First-principles data

Calculations on Ag2InAu (P4/mmm) with SevenNet-0 (machine-learned potential) yield a lowest optical phonon frequency at Γ (imaginary shown as negative) of 61.38 1/cm. With LDA, we obtain for zinc blende CdTe (No. 216) (+3% (001) biaxial strain) a lowest optical phonon frequency at Γ (imaginary shown as negative) of 140.2 1/cm. With LDA, we obtain for CsCl-type RuGa (+1% (110) biaxial strain) a lowest optical phonon frequency at Γ (imaginary shown as negative) of 209.3 1/cm. Calculations on GaBAsSb (R3m) (+2.4% biaxial strain in the (0001) plane) with PBEsol yield a lowest optical phonon frequency at Γ (imaginary shown as negative) of 70.15 1/cm. Calculations on CaSTe4 (Cmcm) with MACE-MPA-0 (machine-learned potential) yield a lowest optical phonon frequency at Γ (imaginary shown as negative) of -35.92 1/cm. Calculations on CoAuAl2 (No. 225) with PBEsol yield a lowest optical phonon frequency at Γ (imaginary shown as negative) of 108.0 1/cm. Calculations on NbTiCN (No. 156) with PBEsol yield a lowest optical phonon frequency at Γ (imaginary shown as negative) of 137.0 1/cm, a 300 K lattice-scattering resistivity in the basal plane of 37.46 micro-ohm cm, a c-axis ρ_e-ph at room temperature of 34.42 micro-ohm cm, a λ_ep of 0.532 and an electron MFP at room temperature of 3.629 nm. Calculations on Ru5Ir (No. 155) with SevenNet-l3i5 (machine-learned potential) yield a lowest optical phonon frequency at Γ (imaginary shown as negative) of 98.32 1/cm. With PET-OMat-S (machine-learned potential), we obtain for LiBSiO4 (I-4) a lowest optical phonon frequency at Γ (imaginary shown as negative) of 254.8 1/cm, a mean κ_lat (T = 300 K) of 21.35 W/m-K, a lattice contribution to the thermal conductivity normal to the c axis at room temperature of 21.76 W/m-K, a phonon thermal conductivity along the c-axis at room temperature of 20.53 W/m-K and an isotopically pure lattice thermal conductivity κ_pure at room temperature, averaged over x, y and z of 21.75 W/m-K. Calculations on LiAsF6 (R-3) with PBEsol yield a lowest optical phonon frequency at Γ (imaginary shown as negative) of 90.14 1/cm. With r2SCAN, we obtain for α-Ti (P63/mmc) (-3.6% biaxial strain in the (0001) plane) a lowest optical phonon frequency at Γ (imaginary shown as negative) of 134.5 1/cm, a 300 K lattice-scattering resistivity in the basal plane of 46.93 micro-ohm cm, a c-axis ρ_e-ph at room temperature of 41.36 micro-ohm cm, a λ_ep of 0.478 and an electron MFP at room temperature of 3.224 nm. In the lab, unstrained Ti (P63/mmc) shows a resistivity of 48 μΩ cm (single crystal, along c, 273 K). In the lab, unstrained Ti (hcp, P63/mmc) shows an electron–phonon coupling constant of 0.38. In the lab, unstrained Ti (hexagonal, P63/mmc) shows a resistivity of 45.4 μΩ cm (single crystal, in the basal plane, 298 K). Calculations on NaPCO (No. 160) with vdW-DF-C09 yield a lowest optical phonon frequency at Γ (imaginary shown as negative) of 85.46 1/cm. Calculations on rutile PbO2 (under 3 GPa) with PBEsol yield a lowest optical phonon frequency at Γ (imaginary shown as negative) of -58.37 1/cm. Calculations on ZnHgSeTe (R3m) with PET-OMAD-S (machine-learned potential) yield a lowest optical phonon frequency at Γ (imaginary shown as negative) of 27.67 1/cm. Calculations on spinel CdAl2S4 (No. 227) with PBEsol yield a lowest optical phonon frequency at Γ (imaginary shown as negative) of 96.40 1/cm, a mean κ_lat (T = 300 K) of 7.957 W/m-K and an isotopically pure lattice thermal conductivity κ_pure at room temperature, averaged over x, y and z of 8.049 W/m-K. Calculations on CuPt-ordered InAlP2 (R3m) with PBEsol yield a lowest optical phonon frequency at Γ (imaginary shown as negative) of 75.27 1/cm, a mean κ_lat (T = 300 K) of 35.42 W/m-K, a lattice contribution to the thermal conductivity normal to the c axis at room temperature of 40.09 W/m-K, a phonon thermal conductivity along the c-axis at room temperature of 26.08 W/m-K and an isotopically pure lattice thermal conductivity κ_pure at room temperature, averaged over x, y and z of 35.55 W/m-K. Calculations on Zr2VCN2 (P3m1) with PBEsol yield a lowest optical phonon frequency at Γ (imaginary shown as negative) of 140.7 1/cm. Calculations on Ca3PCl3 (No. 221) (-1.5% (001) biaxial strain) with PBEsol yield a lowest optical phonon frequency at Γ (imaginary shown as negative) of 60.76 1/cm, a mean κ_lat (T = 300 K) of 3.766 W/m-K, a lattice contribution to the thermal conductivity normal to the c axis at room temperature of 3.910 W/m-K, a phonon thermal conductivity along the c-axis at room temperature of 3.478 W/m-K and an isotopically pure lattice thermal conductivity κ_pure at room temperature, averaged over x, y and z of 3.834 W/m-K. With r2SCAN, we obtain for TiTaAl2 (Pmmm) a lowest optical phonon frequency at Γ (imaginary shown as negative) of 96.44 1/cm. With PBEsol, we obtain for Nb2WCN2 (No. 156) a lowest optical phonon frequency at Γ (imaginary shown as negative) of 155.4 1/cm. With r2SCAN, we obtain for YPS4 (I-4) a lowest optical phonon frequency at Γ (imaginary shown as negative) of 63.29 1/cm. Calculations on SiC (No. 187) (-1.5% (0001) biaxial strain) with rev-vdW-DF2 yield a lowest optical phonon frequency at Γ (imaginary shown as negative) of 66.60 1/cm. With PBEsol, we obtain for AlScIn2N4 (No. 166) a lowest optical phonon frequency at Γ (imaginary shown as negative) of 93.61 1/cm, an orientationally averaged electronic relative permittivity ε_r,∞ of 8.420, a coefficient of linear expansion at room temperature averaged over the three principal axes of 9.838 10⁻⁶/K, a linear thermal expansion coefficient perpendicular to the c axis at room temperature of 10.16 10⁻⁶/K, an α_c at room temperature of 9.185 10⁻⁶/K and a Grüneisen γ(300 K) of 2.038. Calculations on BaRu2Bi2 (No. 139) with PBE yield a lowest optical phonon frequency at Γ (imaginary shown as negative) of 59.20 1/cm. Calculations on SrBi2O6 (No. 162) with PBEsol yield a lowest optical phonon frequency at Γ (imaginary shown as negative) of 81.68 1/cm, a mean κ_lat (T = 300 K) of 5.054 W/m-K, a lattice contribution to the thermal conductivity normal to the c axis at room temperature of 6.005 W/m-K, a phonon thermal conductivity along the c-axis at room temperature of 3.152 W/m-K and an isotopically pure lattice thermal conductivity κ_pure at room temperature, averaged over x, y and z of 5.061 W/m-K. Calculations on antifluorite Li2O with PBEsol yield a lowest optical phonon frequency at Γ (imaginary shown as negative) of 450.6 1/cm, a mean κ_lat (T = 300 K) of 21.29 W/m-K and an isotopically pure lattice thermal conductivity κ_pure at room temperature, averaged over x, y and z of 22.01 W/m-K. Calculations on Ta3Ru2Ti (No. 123) with PBEsol yield a lowest optical phonon frequency at Γ (imaginary shown as negative) of 87.04 1/cm, a 300 K lattice-scattering resistivity in the basal plane of 32.02 micro-ohm cm, a c-axis ρ_e-ph at room temperature of 64.00 micro-ohm cm, a λ_ep of 0.603 and an electron MFP at room temperature of 5.192 nm. Calculations on InBN2 (No. 187) with PBEsol yield a lowest optical phonon frequency at Γ (imaginary shown as negative) of -690.7 1/cm. Calculations on LiAg3I4 (C2/m) with PBE yield a lowest optical phonon frequency at Γ (imaginary shown as negative) of 28.11 1/cm. With PBEsol, we obtain for B2NP (No. 156) (under 4.5 GPa) a lowest optical phonon frequency at Γ (imaginary shown as negative) of 264.0 1/cm. With MACE-MPA-0 (machine-learned potential), we obtain for NbZr2CN2 (No. 107) a lowest optical phonon frequency at Γ (imaginary shown as negative) of 110.5 1/cm. With r2SCAN, we obtain for AgGa (No. 187) a lowest optical phonon frequency at Γ (imaginary shown as negative) of 78.47 1/cm, a 300 K lattice-scattering resistivity in the basal plane of 12.60 micro-ohm cm, a c-axis ρ_e-ph at room temperature of 11.69 micro-ohm cm, a λ_ep of 0.683 and an electron MFP at room temperature of 9.227 nm.